Sc5Y in #189 by DFT-r2SCAN → volume dependence of the magnetic moment, ∂ln m/∂ln V 0.01, incompressibility K 53.3 GPa
Sc4CoIr2 in R-3m by DFT-r2SCAN → volume dependence of the magnetic moment, ∂ln m/∂ln V 2.41, incompressibility K 117 GPa
La8ZnSi2 in C2/m by DFT-r2SCAN → volume dependence of the magnetic moment, ∂ln m/∂ln V 16.5, incompressibility K 35.3 GPa
Rh2YbSi2 in #139 by DFT-r2SCAN → volume dependence of the magnetic moment, ∂ln m/∂ln V -3.57, incompressibility K 147 GPa [experiment: bulk modulus 189 GPa (300 K)]
CrMnAs in P4/nmm by DFT-r2SCAN → volume dependence of the magnetic moment, ∂ln m/∂ln V 0.70, incompressibility K 68.9 GPa
ZnCoSc2C in #123 by DFT-r2SCAN → volume dependence of the magnetic moment, ∂ln m/∂ln V 3.74, incompressibility K 118 GPa
ZnNbMg14 in #187 by DFT-r2SCAN → volume dependence of the magnetic moment, ∂ln m/∂ln V 4.98, incompressibility K 43.1 GPa
AlCrMn2 in #123 by DFT-r2SCAN → volume dependence of the magnetic moment, ∂ln m/∂ln V 0.98, incompressibility K 72.6 GPa
Sc2Sb in #139 by DFT-r2SCAN → volume dependence of the magnetic moment, ∂ln m/∂ln V 4.17, incompressibility K 67.5 GPa
CsMg4Mn6O15 in Im-3m by r2SCAN+U → volume dependence of the magnetic moment, ∂ln m/∂ln V 0.32, incompressibility K 130 GPa
PtRuFeNb in #47 by DFT-r2SCAN → volume dependence of the magnetic moment, ∂ln m/∂ln V 1.15, incompressibility K 236 GPa
Mn4CoGaN2 in P-6m2 by DFT-r2SCAN → volume dependence of the magnetic moment, ∂ln m/∂ln V 0.98, incompressibility K 104 GPa
HoCoC in P42/mmc by DFT-r2SCAN (remark: 4f moments left out) → volume dependence of the magnetic moment, ∂ln m/∂ln V 1.28, incompressibility K 139 GPa
Pt2MgBa3O9 in #164 by DFT-r2SCAN → volume dependence of the magnetic moment, ∂ln m/∂ln V 0.06, incompressibility K 142 GPa
Pd4Ni in #166 by DFT-r2SCAN → volume dependence of the magnetic moment, ∂ln m/∂ln V 0.33, incompressibility K 182 GPa
CsCl-type MnV by DFT-r2SCAN → volume dependence of the magnetic moment, ∂ln m/∂ln V 1.97, incompressibility K 89.9 GPa
TaCoRuGa in F-43m by DFT-r2SCAN → volume dependence of the magnetic moment, ∂ln m/∂ln V 1.41, incompressibility K 229 GPa
Y5Ag in C2/m by DFT-r2SCAN → volume dependence of the magnetic moment, ∂ln m/∂ln V 2.07, incompressibility K 43.1 GPa
Fe4CoAl2 in R-3m by DFT-r2SCAN → volume dependence of the magnetic moment, ∂ln m/∂ln V 0.81, incompressibility K 157 GPa
FeMnN2 in #160 by DFT-r2SCAN → volume dependence of the magnetic moment, ∂ln m/∂ln V 1.00, incompressibility K 157 GPa
VMnAlC in P-3m1 by DFT-r2SCAN → volume dependence of the magnetic moment, ∂ln m/∂ln V 0.76
WO2 in #136 by r2SCAN+U → volume dependence of the magnetic moment, ∂ln m/∂ln V 0.00, incompressibility K 255 GPa
AuPt6Mo in #123 by DFT-r2SCAN → volume dependence of the magnetic moment, ∂ln m/∂ln V 4.12, incompressibility K 255 GPa
Al3Rh2CoZr2Hf in #38 by DFT-r2SCAN → volume dependence of the magnetic moment, ∂ln m/∂ln V 5.43, incompressibility K 157 GPa